As measured, In2CaS4 (Fd-3m) has a volume of 22.33 Å³/atom (diffraction). DFT-HSE06 predicts that In₂CaS₄ in R3̄m has an average volume per atom of 26.9 Å³ per atom.
WC predicts that SrZrO3 in Cmcm has a calculated band gap Eg of 3.47 eV.
r²SCAN+U gives FeWF6 in P-1 a density ρ of 5.29 g/cc and an energy above the lowest-energy combination of other phases of -43 meV per atom.
r²SCAN (Freysoldt) gives 3-fold VO beside the dopant in Mg-doped polar HfO₂ with Δμ(O) = −2 eV a relaxation energy for the first trapped electron of 1.04 eV, a first-electron optical trap depth of 2.47 eV and an Eb of 1.64 eV.
G0W0 with the Bethe-Salpeter equation (from r²SCAN) predicts that ZrLi₂Cl₆ in R3̄ has a G0W0-BSE energy of the first direct exciton of 4.80 eV and a calculated binding energy of the exciton associated with the optical gap of 1.61 eV.
PBEsol, fully quasi-harmonic predicts that MgIn in P4/mmm has a PBEsol orientation-averaged coefficient of linear thermal expansion α at 300 K in the full quasiharmonic approximation of 31.1 ppm/K.
DFT-r2SCAN gives SrV2F6 in C2/m a largest atomic magnetic moment of 2.22 μB, a saturation magnetic polarisation Js of 0.00 T and an energy change from FM to the most stable non-FM ordering of -30 meV per magnetic atom.
DFT-r2SCAN gives L12 Pt3In in Pm-3m an α_sol (flat surface) of 38 %, a quasi-static Q_LSPR (−ε1/ε2) at 532 nm of 0.58, a power reflection coefficient at 532 nm of 69 %, a visible light transmittance of a film 10 nm thick of 12 % and a difference in reflectivity between polarization directions at a wavelength of 532 nm of 0 points.